DFT results

- ThSi (Fm-3m): r2SCAN+rVV10 bulk modulus K 92 GPa
- calcium magnesium pyrophosphate (No. 2): HSE06 electronic part of the relative permittivity (ε_el) 2.62, real part of the refractive index 1.62, refractive index anisotropy (Δn) 0.023, below-bandgap Fresnel reflectance 0.056, α_e 10.6 Å³ per formula unit
- CuGe53 (F-43m): r²SCAN shear modulus μ 47 GPa, tensile modulus 115 GPa
- Cr3Si/SiGe (100): r²SCAN interface energy E_int 2.16 J m⁻²
- Zr2Ag (No. 63): r²SCAN DOS at E_F 1.05 per eV per atom
- Ag2Zn3Ga3 (No. 155): PBEsol average volume per atom 15.8 Å³/atom
- Ca5Pt2 (110) surface (No. 15), Ca termination above Pt: r²SCAN work function Φ 2.78 eV
- Na3AgO2 (No. 72), V(O) defect: r2SCAN with HSE06 band edges (remark: further charges may be stable) number of singly occupied orbitals in the +1 charge state 1, number of singly occupied orbitals in the 0 charge state 0.00
- MgGa2Se2Te2 (No. 5): r²SCAN lowest ω_opt(Γ) (< 0 if imaginary) 62.08 cm^-1, average electronic part of the relative permittivity 6.756, mean long-wavelength refractive index 2.599
- brannerite-type zinc metavanadate: r²SCAN bulk modulus K 61 GPa [observed: bulk modulus = 129 GPa (monoclinic ambient phase, 300 K, high-pressure synchrotron powder XRD)]
- Mg2VGa3 (No. 63): r²SCAN absolute value of eQV_zz/h at the vanadium nucleus 1.13 MHz, highest V NQR frequency 0.238 MHz
- bismuth sulfide (No. 166): HSE06 + SOC undoped electrical conductivity over relaxation time along the a axis at 300 K 9.9e-06 ×10¹⁸ per Ω m s, undoped electrical conductivity over relaxation time along the a axis at 600 K 0.014 ×10¹⁸ per Ω m s, undoped electrical conductivity over relaxation time along the a axis at 900 K 0.23 ×10¹⁸ per Ω m s, undoped electrical conductivity over relaxation time along the c axis at 300 K 2.6e-06 ×10¹⁸ per Ω m s, undoped electrical conductivity over relaxation time along the c axis at 600 K 0.0037 ×10¹⁸ per Ω m s, undoped electrical conductivity over relaxation time along the c axis at 900 K 0.056 ×10¹⁸ per Ω m s
- Rb5Li3O4 (P-43m): r2SCAN+rVV10 (remark: doubtful: it includes the strain energy of another functional's geometry) excess enthalpy over a mechanical mixture of Fm-3m Li2O and Fm-3m Rb2O 443.4 meV/atom
- A15 Nb3Pt (No. 223): r²SCAN electronic density of states N(E_F) with SO coupling 1.27 per eV per atom, binding energy per atom relative to free atoms (SOC included) 6.52 eV/atom
- Ba4As2O (Cmce): r2SCAN+rVV10 average QTAIM atomic volume of Ba 28.8 Å^3, average QTAIM atomic volume of As 48.4 Å^3, average QTAIM atomic volume of O 16.0 Å^3
- C9H7NS2 (No. 14): HSE06 computed band gap E_g 3.64 eV
- AlB2-type chromium diboride (No. 191): AM05 shear modulus (isotropic average) 173 GPa, tensile modulus (isotropic) 430 GPa, polycrystalline Poisson's ratio ν 0.244, elastic tensor component C11 534 GPa, elastic tensor component C12 214 GPa, elastic tensor component C13 158 GPa [observed: shear modulus = 175 GPa (single crystal, 300 K, rectangular parallelepiped resonance), Young's modulus = 540 GPa, Poisson's ratio = 0.207 (300 K, Hill average of measured elastic constants), C11 = 583.7 GPa (single crystal, 300 K, rectangular parallelepiped resonance), C12 = 117.3 GPa (single crystal, 300 K, rectangular parallelepiped resonance), C13 = 119.7 GPa (single crystal, 300 K, rectangular parallelepiped resonance)]
- Rh3Ir4Pt2 (No. 12): r²SCAN electronic density of states N(E_F) with SO coupling 1.14 per eV per atom, binding energy per atom relative to free atoms (SOC included) 5.75 eV/atom
- Cs2AsS5 (P-1): r2SCAN+rVV10 occupied S 3p band center relative to the valence band maximum -2.25 eV
- Ca2VO3(AsO4) (No. 8): r²SCAN elastic modulus c44 50.0 GPa, elastic modulus c55 48.8 GPa, elastic modulus c66 33.9 GPa, elastic modulus c15 -11.2 GPa, elastic modulus c25 23.9 GPa, elastic modulus c35 7.5 GPa
- ordered ZnW0.5Mo0.5O3 (No. 14): r2SCAN+U elastic modulus c44 64.7 GPa, elastic modulus c55 79.5 GPa, elastic modulus c66 113 GPa, elastic modulus c15 14.6 GPa, elastic modulus c25 5.3 GPa, elastic modulus c35 -11.9 GPa
- Ag4CdSi2S7 (No. 9): r2SCAN + SOC intrinsic Seebeck coefficient at 900 K -793 μV/K
- Ce4N2Se3 (Pnma): r²SCAN minimum Ce–N interatomic distance 2.28 Å, minimum Ce–Se interatomic distance 2.95 Å
- cubic InSb (110)/orthorhombic CdP2 (010): r2SCAN+rVV10 with HSE06 band edges band offset VBM(InSb) − VBM(CdP2) 0.0411 eV, band offset CBM(InSb) − CBM(CdP2) -1.99 eV
- MnPt9Au2 (No. 123), +1.5% biaxial strain in the (100) plane: r²SCAN computed band gap E_g 0.00 eV
- TiVC (No. 62): r²SCAN Im ε_inter at ħω = 0.5 eV 26, Im ε_inter at ħω = 0.75 eV 30, Im ε_inter at ħω = 1 eV 27, Im ε_inter at ħω = 1.25 eV 23, Im ε_inter at ħω = 1.5 eV 23, Im ε_inter at ħω = 2 eV 19
- U2Cu2As3O (No. 129): r²SCAN crystallographic density D_x 10 g/cc
- Tl2AgTaS4 (P21/c): r2SCAN+rVV10 elastic modulus c11 47.5 GPa, elastic modulus c12 21.7 GPa, elastic modulus c13 18.1 GPa, elastic modulus c22 49.5 GPa, elastic modulus c23 26.7 GPa, elastic modulus c33 47.6 GPa
- silver tetrachloroaurate (No. 15): r2SCAN + SOC (remark: The undoped crystal's own electrons and holes change the coefficient by 10 μV/K or more up to 10¹⁸ per cm³ at 600 K and up to 10¹⁹ at 900 K, and the second set's often at heavier doping and lower temperature too. Those values, of which some even have their sign reversed, hang on the gap, and on giving electrons and holes the same relaxation time. r2SCAN usually makes a gap too narrow. HSE06 gives these bands a gap of 1.83 eV) undoped electrical conductivity over relaxation time at 600 K 0.0043 ×10¹⁸ per Ω m s, undoped electrical conductivity over relaxation time at 900 K 0.084 ×10¹⁸ per Ω m s
- Rb3AuSe2 (No. 167): r2SCAN+rVV10 avg. Bader charge (Rb) 0.79 e, avg. Bader charge (Au) -0.30 e, avg. Bader charge (Se) -1.03 e
- LaAu5In (No. 129): r²SCAN average volume per atom 20.6 Å³/atom
- CuMg(SeO4)2 (001) surface (No. 14), O termination above O, Se, O and O: r²SCAN magnetization integrated within the sphere around each topmost Cu atom 0.58 μ_B